We ran r2SCAN+rVV10 on C13H10ClNO (space group P-1) and found that its density-of-states mass of conduction electrons is 7.1 m0, its effective density of states in the conduction band at room temperature is 4.7e+20 cm^-3, its energy separation to the next conduction band is 0.01 eV, its mh is 8.1 m0, its hole density-of-states effective mass is 9.8 m0 and its effective valence band density of states (300 K) is 7.7e+20 cm^-3.
When Ni7Ir (space group Fm-3m) is calculated with DFT-r2SCAN, the μ_0M_s is 0.79 T and the spin polarization of the density of states at the Fermi level is -72 %.
When tetragonal ZnTi3 (space group #139) is calculated with DFT-PBEsol (remark: without LO-TO splitting), the top zone-centre optical mode is 278 1/cm.
When trigonal Nb2CTeS (space group #156) is calculated with r2SCAN+rVV10, the N(EF) including spin-orbit coupling is 0.20 per eV per atom.
We ran r2SCAN+rVV10 on tetragonal TlInSe2(100) grown on cubic InP(111)B and found that its separation work is 0.567 J/m², its minimum interfacial distance is 2.29 Å and its interface dipole is -0.678 eV.
We ran DFT-PBEsol on trigonal AlGa2BP4 (space group #156) (-1.5% biaxial strain parallel to (10-10)) and found that its computed E_gap is 0.50 eV.
When tetragonal Cu2CoSc3 (space group #123) is calculated with DFT (LDA), the mean density of states in a window of roughly ±0.2 eV centred on EF is 0.808 states/eV per atom and the maximum local spin moment is 0.057 μ_B.
When cubic GaPtMo3N (space group #198) is calculated with DFT-r2SCAN, the gallium 4p occupation number per atom is 2.4, the centroid of the occupied Ga 4p PDOS (EF = 0) is -4.14 eV, the nitrogen 2p occupation number per atom is 4.0 and the centroid of the occupied N 2p PDOS (EF = 0) is -6.40 eV.
When trigonal SnMgTeO6 (space group #163) (evaluated at temperature T = 600 K) is calculated with DFT-r2SCAN, the lattice contribution to the thermal conductivity parallel to a is 5.2 W/mK, the b-axis lattice thermal conductivity is 5.2 W/mK and the κL along c is 2.3 W/mK.
When the 99Ru Mössbauer resonance in tetragonal RuTiYSi2 (space group #119) is calculated with DFT-r2SCAN, the Ru IS vs. Ru metal is -0.25 mm/s, the Ru Mössbauer quadrupole coupling constant e²qQ is 0.39 mm/s, the Vzz(Ru) is 5.05 ×10²¹ V/m² and the asymmetry parameter η of the Ru EFG tensor is 0.00.
When CaInMo2O8 (space group I-4) is calculated with DFT-HSE06, the largest absolute integrated magnetization in any Mo atomic sphere is 0.42 μ_B.
Measurements on BN (P63/mmc) find a bulk modulus of 27.4 GPa (hexagonal layered, AA' stacking, 300 K, high-pressure powder XRD in diamond anvil cell). When h-BN (space group P63/mmc) is calculated with r2SCAN+rVV10, the compression modulus is 145 GPa.